DFT results

With r2SCAN+rVV10, we obtain for P63/mmc Ti2AlC(0001) on F-43m CuBr(110) (remark: this method failed a lab check: work of separation) a work of separation of 2.74 J m-2.

With rev-vdW-DF2, we obtain for ZrPt2Se3Te3 (P3m1, No. 156) a mean density of states in a window of roughly ±0.2 eV centred on E_F of 0.270 states/eV per atom.

With DFT-r2SCAN, we obtain for Tl2U3HfO12 (R-3m, No. 166) an average electron effective mass of 14.00 m_0.

With HSE06+BSE, we obtain for K3WO4F (P-43m) an exciton binding energy (lowest direct state) of 2.538 eV, an energy of the lowest optically active exciton of 4.071 eV and a real part of the complex refractive index at 589 nm with excitonic effects of 1.629.

With DFT-r2SCAN, we obtain for RhBi2 (P21/c) a Rh 4d contribution to N(E_F) in states per eV per Rh atom of 0.17, a Bi 6s contribution to N(E_F) in states per eV per Bi atom of 0.019 and a Bi 6p contribution to N(E_F) in states per eV per Bi atom of 0.15.

Calculations on HfOS (P213, No. 198) (under uniaxial strain of +3% in the [001] direction) with PET-OMat-S (machine-learned potential) yield a volume of 15.5 Å³/atom.

With r2SCAN with HSE06 band edges, we obtain for Ga-site Cr (CrGa) in α-Ga4GeO8 (C2/m, No. 12) (4i site at (0.24, 0, 0.64), under the growth conditions most favorable for the defect) (remark: further charges may be stable) a defect formation energy at the valence band maximum (q = +1) of -1.67 eV and a defect formation energy at the valence band maximum (q = 0) of -0.03 eV.

With DFT-r2SCAN, we obtain for IrAu4Zn5 (P4/mmm, No. 123) a mean Bader charge on iridium atoms of -0.74 e, a mean Bader charge on gold atoms of -0.59 e and a mean Bader charge on zinc atoms of 0.62 e.

Calculations on Zn3ZrTi2N6 (Cc, No. 9) with r2SCANh yield a calculated E_g^dir of 3.35 eV, a calculated band gap with SOC of 3.21 eV, a mass per unit volume of 5.29 g cm⁻³ and a formation energy with respect to competing phases of 17 meV/atom.

Calculations on La3Mg2Ag3In (Amm2) with DFT-r2SCAN yield an occupation n_5d per La atom of 2.4, a barycentre of the filled part of the La 5d band referenced to the Fermi energy of -1.63 eV, an occupation n_4f per La atom of 0.1, a barycentre of the filled part of the La 4f band referenced to the Fermi energy of -1.26 eV, an occupation n_4d per Ag atom of 9.7 and a barycentre of the filled part of the Ag 4d band referenced to the Fermi energy of -5.23 eV.

Calculations on VB2 (10-11) grown on CuAlS2 (101) with r2SCAN+rVV10 (remark: this method failed a lab check: work of separation) yield a work of separation of 1.16 J m-2.

Calculations on Cs2KMoF6 (Fm-3m, No. 225) with r2SCAN+U yield an average atomic basin volume of cesium from Bader analysis of 34.9 Å^3, an average atomic basin volume of potassium from Bader analysis of 17.8 Å^3, an average atomic basin volume of molybdenum from Bader analysis of 12.4 Å^3 and an average atomic basin volume of fluorine from Bader analysis of 16.0 Å^3.

Calculations on BaAlV2O8 (P-3m1) with DFT-r2SCAN yield a width of the hyperbolic frequency range of 0.00 eV and an absorptive part ε_2 of the interband dielectric function averaged from 800 to 2500 nm of 1.5.

Calculations on SnGe3S6SeTe (R3m) with PET-OMat-S (machine-learned potential) yield a ΔE_f of -0.17 eV/atom.

With r2SCAN+rVV10, we obtain for C14H18CuMo4N10O13 (P-1, No. 2) an avg. spin mag. moment per Cu (own + induced) of 1 μB.

Calculations on La2O(CN2)2 (C2/c) with DFT-r2SCAN yield a κ_L along the highest-κ direction at 300 K (r2SCAN, BTE) of 3.75 W/m·K.

Calculations on Pb5Ge3O11 (P3, No. 143) with DFT-r2SCAN yield an electron DOS effective mass of 6.7 m_0, a N_c at 300 K of 4.4e+20 cm⁻³, an energy offset of the second conduction band from the first of 0.20 eV, an effective mass of holes of 18 m_0, a hole density-of-states effective mass of 6.6 m_0 and a VB effective density of states at 300 K of 4.3e+20 cm⁻³.

With DFT-r2SCAN, we obtain for In2LuAlS6 (R3) an average electron effective mass of 0.26 m_0.

Calculations on La3Ni7B2 (R-3m, No. 166) with DFT-r2SCAN yield a La 5d contribution to N(E_F) in states per eV per La atom of 0.71, a La 4f contribution to N(E_F) in states per eV per La atom of 0.097, a Ni 3d contribution to N(E_F) in states per eV per Ni atom of 0.60 and a B 2p contribution to N(E_F) in states per eV per B atom of 0.32.

Calculations on LaTeF (P63/mmc) (at 600 K) with DFT-r2SCAN yield a 3rd-order/2nd-order force ratio in percent for thermal displacements with classical statistics of 23, a percentage contribution of four-phonon processes to the scattering of heat-carrying phonons of 22 and a Wigner coherence term as a percentage of total κ_L of 6.

Calculations on MgMn2(PO4)2 (C2/c, No. 15) with r2SCAN+U yield a zz component of the Mg electric-field-gradient tensor in its principal axis system of 0.98 ×10²¹ V/m², an electric field gradient asymmetry η at the magnesium nucleus of 0.76, a Mg NQCC (absolute value) of 4.73 MHz and a highest ν_NQR(Mg) of 1.30 MHz.

Calculations on CuHfSnS3 (Pmma, No. 51) with r2SCAN+rVV10 yield an E_exf of 35.8 meV/Å^2, a layer exfoliation energy (ΔE_exf) of 102 meV/atom, a monolayer density of states at the Fermi level of 0.22 per eV per atom, a monolayer work function of 3.78 eV and a layer height h from lowest to highest nucleus of 6.99 Å.

With r2SCAN+rVV10, we obtain for ZnMnAl4Se8 (P-4, No. 81) (calculated at 300 K) a phonon frequency below which 50% of the heat is carried for a grain size of 100 nm of 51 1/cm and a phonon frequency below which 90% of the heat is carried for a grain size of 100 nm of 110 1/cm.

With r2SCAN+SOC, we obtain for BaCa2GeBr8 (P2/m, No. 10) a spin splitting of the valence band of 0.00 meV, an α (VB spin splitting) of 0.00 eV Å, a SOC-induced conduction-band spin splitting of 0.00 meV and a spin-splitting coefficient α for conduction electrons of 0.00 eV Å.

With DFT-r2SCAN, we obtain for ScMgNi10 (Pmmm, No. 47) a Mg NQCC (absolute value) of 8.19 MHz and a highest ν_NQR(Mg) of 2.46 MHz.

Calculations on the 99Ru Mössbauer resonance in YRuAl (Pbcm, No. 57) with DFT-r2SCAN yield a Ru IS vs. Ru metal of -0.09 mm/s, a signed quadrupole coupling constant (QCC) of Ru of 0.71 mm/s, a zz component of the Ru electric-field-gradient tensor in its principal axis system of 9.12 ×10²¹ V/m² and an electric field gradient asymmetry η at the ruthenium nucleus of 0.72.

Calculations on R-3m CuInO2(11-20) on P42/mnm Bi2MgO6(110) with r2SCAN+rVV10 with HSE06 band edges yield a VBO (CuInO2 relative to Bi2MgO6) of 0.771 eV and a CBO (CuInO2 relative to Bi2MgO6) of 1.39 eV.

With r2SCAN+rVV10, we obtain for Fm-3m Al(110) on P21/c La2Si2O7(011), fit 3 a minimum atom–atom distance between film and substrate of 1.80 Å and an interfacial dipole energy of 2.50 eV.

With DFT-r2SCAN, we obtain for Ti6Ru7Al (R-3) a total magnetic moment per atom of 0.00 μB per atom.

With DFT-r2SCAN, we obtain for TiCu2 (P6/mmm, No. 191) a lattice constant a of 4.218 Å, a c-axis lattice parameter of 2.528 Å, a mass per unit volume of 7.458 g cm⁻³ and a mean nearest-neighbour (NN) spacing of 2.466 Å.

Calculations on (O2)Bi2F7 (C2/m) with r2SCAN+rVV10 yield a ρλ product along the least favorable axis of 289 ×10⁻¹⁶ Ω m².

Calculations on Mo2SeS3 (P3m1, No. 156) with GW (G0W0@r2SCAN) yield a calculated VBM–CBM gap of 1.11 eV. Experimentally, Mo2SeS3 (alloy, P63/mmc) has an optical gap of 1.79 eV (1 layer, photoluminescence).